compound & space group & system & experimental value & functional & remark & result \\
\hline
Rh$_{3}$Pd$_{3}$Zn$_{3}$InGa$_{2}$ & Cmm2, No. 35 & at 2 GPa & - & DFT (r2SCAN) & - & mean atomic volume 14.1 Å^3/atom \\
NiVTe5 & Cmcm & - & - & r2SCAN+rVV10 & - & d$_{interlayer}$ (bulk) 6.49 angstrom; minimum interatomic separation between neighbouring layers 3.84 angstrom \\
CaSiN$_{2}$ & Cmce, No. 64 & - & CaSiN2 (Pbca): optical gap = 4.5 eV (at an unstated temperature, by diffuse reflectance) & hybrid DFT (HSE06) & - & theoretical bandgap 3.42 eV \\
Pb$_{5}$STe$_{2}$Se$_{2}$ & Imm2, No. 44 & +1.5% uniaxial strain along [010], other dimensions held & - & hybrid DFT (HSE06) & - & theoretical smallest direct gap 0.857 eV \\
MnN2Se2 & C2/m & - & - & r2SCAN+rVV10 & may be too low, without LO-TO splitting & maximum phonon frequency 2400 cm-1 \\
monolayer BN stacked on monolayer WS$_{2}$ & - & - & - & r2SCAN+rVV10 & - & E$_{b}$ 17.8 meV/Å²; van der Waals gap 3.40 angstrom; interface dipole Δ -0.145 eV \\
Na2BaCoV2O8 & P-3 & - & - & hybrid DFT (HSE06) & - & electronic part of the relative permittivity (ε$_{el}$) 3.52; RI 1.88; birefringence δ 0.035; sub-bandgap reflectance 0.093; electronic polarisability 20.3 Å³ per formula unit \\
CsRb$_{2}$SiF$_{7}$ & P4/mbm, No. 127 & (100) face, Rb-terminated, with F beneath & - & DFT (r2SCAN) & - & change in distance of the outermost Rb atoms from the slab midplane on relaxation -0.21 angstrom \\
Co$_{2}$Al$_{3}$ & P$\bar{3}$m1, No. 164 & on the lattice of Co2Ga3 & - & MS2 & - & average DOS within approximately ±0.2 eV of the Fermi level 0.788 states/eV per atom \\
SiI$_{4}$ & Pa$\bar{3}$, No. 205 & - & formation enthalpy = -189.5 kJ/mol (298 K) & BEEF-vdW, with its ensemble's spread & - & E$_{form}$ -0.38 eV per atom \\
Na$_{2}$TlYCl$_{6}$ & R$\bar{3}$, No. 148 & - & - & r2SCAN+rVV10 & - & convex hull distance ΔE$_{hull}$ 54 meV/atom; crystal binding energy relative to isolated atoms 3.84 eV per atom; mass density 3.14 g/cm³; formation energy per atom including spin-orbit coupling -2.134 eV per atom \\
BaAl$_{2}$GeSi & P3m1, No. 156 & - & - & hybrid DFT (HSE06) & - & theoretical bandgap 0.00 eV \\